Computed values

formula	space group	system	theory	electronic specific heat coefficient Cel/T [mJ/(mol K²)]	experiment
RuIrO₄	Cmmm	under uniaxial strain of +3% in the [010] direction	PBEsol+DMFT	12.720	-
Co₃RhAl₄	Im3̄m	-	PBEsol+DMFT	8.568	-
V₂TiS₅Te	P3m1	-	PBEsol+DMFT	36.135	-
Ti₃Pt₂PdIn₂Al	Amm2	-	PBEsol+DMFT	14.139	-
CoNiW2P4	P-3m1	(10-10) surface, 8.6 Å film	PBEsol+DMFT	10.328	-
MnAlSi	I4/mmm	-	PBEsol+DMFT	7.272	-
LaRu₂Si₂N	I4/mmm	-	PBEsol+DMFT	3.858	-
Ni₃Sn	Pm3̄m	lattice fixed to that of Ni₃Ga	PBEsol+DMFT	6.640	Ni3Sn (P63/mmc): Sommerfeld coefficient = 9 mJ/(mol K²) (from the heat capacity, on a polycrystal)
HfMn₄Zn	F4̄3m	-	PBEsol+DMFT	27.012	-
CoPd₂	C2/m	-	PBEsol+DMFT	104.82	-
NiPt₄Al₅	P3m1	-	PBEsol+DMFT	9.49	-
TiNbTe	P4/nmm	-	PBEsol+DMFT	7.089	-